r2SCAN+rVV10 run on orthorhombic Rb2PdP2 in Cmcm (remark: without LO-TO splitting) finished: highest optical phonon frequency at Γ = 503 cm^-1
r2SCAN+D3(BJ) run on ZrSn2S3Se3 in P3m1, +1.5% uniaxial strain along [11-20], other dimensions held (remark: without LO-TO splitting) finished: highest optical phonon frequency at Γ = 328 cm^-1
rVV10 run on triclinic SiAsS in P-1, -1.2% uniaxial strain along [100] (remark: without LO-TO splitting) finished: highest optical phonon frequency at Γ = 503 cm^-1
GFN1-xTB (tight binding) run on monoclinic Be3ZnSeTe3 in Pm, +1% biaxial strain in the (100) plane (remark: without LO-TO splitting) finished: highest optical phonon frequency at Γ = 651 cm^-1
r2SCAN run on Na2YBiSe4 in P2/m (remark: without LO-TO splitting) finished: highest optical phonon frequency at Γ = 203 cm^-1
r2SCAN run on monoclinic Cu2Ge3O8 in C2/m (remark: without LO-TO splitting) finished: highest optical phonon frequency at Γ = 736 cm^-1
PBE+U run on wulfenite (lead molybdate) (remark: without LO-TO splitting) finished: highest optical phonon frequency at Γ = 857 cm^-1; vs experiment: highest zone-centre phonon 866 cm⁻¹ (powder, Raman)
r2SCAN+rVV10 run on cubic Ca3LaAs3 in P213 (remark: without LO-TO splitting) finished: highest optical phonon frequency at Γ = 222 cm^-1
r2SCAN run on Rb2HfF6 in P-3m1 (remark: without LO-TO splitting) finished: highest optical phonon frequency at Γ = 589 cm^-1
r2SCAN run on tetragonal Mg2Y2ZnAu3 in I4mm (remark: without LO-TO splitting) finished: highest optical phonon frequency at Γ = 234 cm^-1
HSE06 run on orthorhombic FrNiH in Cmcm (remark: without LO-TO splitting) finished: highest optical phonon frequency at Γ = 1560 cm^-1
PBEsol run on Y3AlO6 in R3, at 9 GPa (remark: without LO-TO splitting) finished: highest optical phonon frequency at Γ = 700 cm^-1